Simulation summary

| formula | symmetry | system | method | remark | result | experiment |
|---|---|---|---|---|---|---|
| rhombohedral C27H34N6RuSi3 | R3 | - | r²SCAN+rVV10 shifted to the HSE06 gap | - | long-wavelength refractive index 1.79; clamped-ion dielectric permittivity ε(∞) 3.21; n(589 nm) 1.85; long-wavelength Δn 0.013; refractive-index anisotropy at 589 nm 0.017; V-number 18 | - |
| AlHBr4 | C2/c | - | HSE06 | - | calculated minimum direct band gap 4.98 eV; calculated band gap including spin-orbit coupling 4.91 eV | - |
| LaPt2Si2 | P4/nmm | (101) surface, ending in 2 La over PtSi | r²SCAN | - | work function 2.0 eV | - |
| tetragonal YMg2In3 intermetallic | P4/mmm | spin-orbit: if heavy | r²SCAN with the coupling to phonons | - | r2SCAN electronic specific heat coefficient γ, including any spin-orbit correction 8.07 mJ/(mol K²) | - |
| tetragonal K2CuHgF6 (potassium copper mercury fluoride) | I4/m | - | r²SCAN+U | - | net magnetization 0.0 μ_B/atom | - |
| orthorhombic Ca3Ga4O9 (calcium gallium oxide) | Cmm2 | p-type transport | r²SCAN+SOC | The holes are so heavy that they may hop rather than move in bands, which the calculation assumes | Seebeck coefficient α for a doping density of 1e+18/cm³ at 300 K 656 uV/K; Seebeck coefficient α for a doping density of 1e+19/cm³ at 300 K 457 uV/K; Seebeck coefficient α for a doping density of 1e+20/cm³ at 300 K 259 uV/K; Seebeck coefficient α for a doping density of 1e+21/cm³ at 300 K 60 uV/K | - |
| SrCu2Zn | R-3m | - | r²SCAN | - | worst-axis ρ0λ 27.4 ×10⁻¹⁶ Ω m² | - |
| hexagonal barium zirconium sulfide (BaZrS3) | P6_3/mmc | - | r²SCAN+rVV10 | - | electron effective mass 0.19 m_0 | - |
| monoclinic Rb4Fe2O5 (rubidium iron oxide) | C2/c | (10-1) surface plane, Rb termination above half a layer of O and Rb2Fe2O3 | r²SCAN+U | - | magnetic moment within the atomic spheres of the uppermost Fe atoms 3.61 Bohr magnetons | - |
| trigonal LuCuAl intermetallic | P31m | neutral Al_Cu (6-fold site), supercell size: 27 atoms | r²SCAN+SOC | - | density of states N(E) averaged over approximately EF ± 0.4 eV 0.390 states/eV per atom | - |
| monoclinic SrRh2Sb2 (strontium rhodium antimonide) | C2/m | - | r²SCAN | - | incompressibility 75 GPa | - |
| tetragonal TiSb2(101) on a tetragonal AgAuF4(110) substrate | - | - | r²SCAN+rVV10 | - | minimum atom–atom distance between film and substrate 1.80 Å; interface dipole (ID) -0.90 eV | - |
| cubic AuCr2Se4 (gold chromium selenide) | Fd-3m | - | r²SCAN | - | single-crystal elastic constant C11 97.7 GPa; single-crystal elastic constant C12 70.7 GPa; single-crystal elastic constant C44 22.9 GPa | - |
| hexagonal perovskite Ba3Ir2MgO9 | - | - | r²SCAN | - | net magnetization 0.0 μ_B/atom | - |
| triclinic Al9BaMn2O20PbSr | P1 | - | r²SCAN+U | - | energy above hull (E_hull) 3 meV atom⁻¹; volumetric mass density 4.40 g/cm3; ΔEf with SOC -3.050 eV atom⁻¹ | - |
| triclinic CsPa2Br8 (cesium protactinium bromide) | P-1 | - | r²SCAN+rVV10 | - | closest Pa–Br contact distance 2.75 Å; closest Cs–Br contact distance 3.59 Å | - |
| triclinic Cs13Nb2In6As10 (cesium niobium indium arsenide) | P-1 | - | r²SCAN+rVV10 | - | V/N 37 Å³ per atom | volume 36.84 Å³/atom (293 K, diffraction) |
| TiVGe4 | F222 | - | PBEsol | - | lowest zone-center optical phonon frequency (negative if imaginary) 90.10 1/cm; electron-phonon coupling strength λ 0.285; mean free path of electrons at 300 K 9.322 nm | - |
| calcite-type aluminum orthoborate | - | (01-18) surface plane, O termination above AlBO | r²SCAN | - | surface energy per unit area 1.4 J/m2 | - |
| triclinic BaMn2O14P4 | P-1 | absolute temperature 300 K | r²SCAN+U | - | intragranular κ_lat along the a axis (grain size 100 nm) 2.9 W/m·K; b-axis lattice thermal conductivity of a single 100 nm grain 2.9 W/m·K; phonon thermal conductivity in the c direction inside one 100 nm grain 1.6 W/m·K | - |
| scheelite erbium orthovanadate | - | - | r²SCAN | - | shear modulus 67.9 GPa; Young's modulus 179 GPa; lateral contraction ratio ν 0.32; volumetric mass density 6.81 g/cm3; bulk modulus −V(∂P/∂V) 165 GPa; A^U 0.43 | bulk modulus 146 GPa (single crystal, single-crystal XRD in helium) |
| monoclinic BS2Se3Y6 | C2/m | (010) surface plane, film 5.9 angstroms in thickness | PBEsol | - | density of states N(E) averaged over approximately EF ± 0.2 eV 0.500 states/eV per atom | - |
| rhombohedral CaCo4Fe4O24Sr7 | R3m | - | r²SCAN+U | - | V/N 11 Å³ per atom | - |
| C2H2BClF3N | P-1 | - | r²SCAN+rVV10 | - | energy above hull (E_hull) 206 meV atom⁻¹; E_coh 4.77 eV atom⁻¹; volumetric mass density 2.01 g/cm3 | - |
| monoclinic Ni3Co2Se8 (nickel cobalt selenide) | C2/m | - | r²SCAN | the magnetic order is undecided | maximum local moment m_max 0.60 Bohr magnetons; Js 0.03 T; abs(P(EF)) 1 %; FM stabilisation energy against the most favourable competing order -3 meV per magnetic atom | - |
| tetragonal AgMgO4Sb | I-4 | - | MACE-MPA-0 (machine-learned potential) | without LO-TO splitting | highest optical phonon frequency at Γ 718 1/cm | - |
| W7Mo | Im-3m | neutral Mo vacancy, 32-atom cell, W-rich | r²SCAN | doubtful | E_f 3.6 eV | - |
| hexagonal AuPb intermetallic | P6_3/mmc | (10-11) surface plane | r²SCAN | - | surface energy per unit area 0.5 J/m2 | - |
| tetragonal CuZn2GaTe4 (copper zinc gallium telluride) | I-42m | - | r²SCAN+rVV10 and r²SCAN | - | single-crystal elastic constant C11 77.7 GPa; single-crystal elastic constant C12 43.7 GPa; single-crystal elastic constant C13 43.7 GPa; single-crystal elastic constant C33 77.7 GPa; single-crystal elastic constant C44 35.8 GPa; single-crystal elastic constant C66 36.1 GPa | - |
| rhombohedral AgBi2RuO6 (silver bismuth ruthenium oxide) | R3 | - | r²SCAN | - | single-crystal elastic constant C15 -6.2 GPa | - |
| Ca3FeN3 | Cmcm | - | r²SCAN | - | electric field gradient Vzz at Fe -10.5 ×10²¹ V/m²; asymmetry parameter of the electric field gradient at Fe 0.28 | - |
| tetragonal MoNaO8PuS | I-4 | - | r²SCAN | - | hole effective mass mh* in the (001) plane 26 m_0 | - |